* strontium dysprosium molybdenum oxide Sr2DyMoO6 in P21/c: r2SCAN+U (remark: 4f levels left out) calculated band gap 0.9 eV
* MoSeS (molybdenum sulfide selenide) in P-3m1: HSE06 calculated band gap 1.0 eV [experiment: MoSeS (P3m1): optical gap = 1.78 eV (film, 1 layer, 0 K, photoluminescence of the neutral exciton)]
* potassium manganese chloride K3MnCl5 in I4/mcm: HSE06 calculated band gap 5.3 eV
* Zr2TaC2 in C2/c, on the lattice of Ti2TaC2: HSE06 calculated band gap 0.0 eV
* C4H8N10O8 in P-1, at 6 GPa: HSE06+D3(BJ) calculated band gap 3.6 eV
* InAl3P3As in Pmm2, at 4.5 GPa: rMGGAC (remark: doubtful: the run may have ended in a false, metastable or unconverged electronic or spin state) calculated band gap 1.9 eV
* manganese iridium cobalt germanide MnIrCoGe in F-43m, at 3 GPa: SCAN calculated band gap 0.0 eV
* nickel titanium sulfide NiTi2S4 in Cm: HSE06 calculated band gap 0.2 eV
* Sr2IBrF2 in P4mm: HSE06 calculated band gap 5.7 eV
* CaPo in Fm-3m: HSE06 calculated band gap 2.1 eV
* bismuth cadmium indium oxide BiCd2InO6 in R3: r2SCAN calculated band gap 0.7 eV
* intermetallic Sr3Au2Ga4 (010) in C2/m, 6.7 Å film: HSE06 calculated band gap 0.0 eV
* Xe in P63/mmc: sX-LDA calculated band gap 6.8 eV [experiment: Xe (solid, Fm-3m): band gap = 9.28 eV (exciton absorption spectrum)]
* double perovskite strontium aluminum tantalate in Fm-3m: PBEsol calculated band gap 3.6 eV
* LiLuY2Al2Hf2O12 in I-42d: HSEsol calculated band gap 6.5 eV
* Sb2S2Se in Immm: r2SCAN0 (remark: doubtful) calculated band gap 0.8 eV [experiment: Sb2S2Se (alloy, Pnma): band gap = 1.42 eV (film, optical transmission)]
* C21H24O8S2 in P1: HSE06 calculated band gap 4.8 eV
* bridgmanite (MgSiO3) in Pnma: GW (G₀W₀@r2SCAN) calculated band gap 9.5 eV [experiment: MgSiO3 (enstatite, Pbca): band gap = 8.8 eV (300 K, normal-incidence specular reflectance)]
* C16H16BrNO5 in P21: HSE06 calculated band gap 4.2 eV
* intermetallic Ti4AuIn in Cmmm: r2SCAN calculated band gap 0.0 eV
* Mo2SeTe3 in Pm, +3% uniaxial strain along [100]: HSE06+D3(BJ) calculated band gap 0.0 eV
* ilmenite-type zinc metatitanate: HSEsol calculated band gap 4.8 eV [experiment: band gap = 3.06 eV]
* ThPdPH in P-6m2: HSE06 calculated band gap 0.0 eV
* intermetallic V2AgZn4Ga in P4/mmm: HSE06 calculated band gap 0.0 eV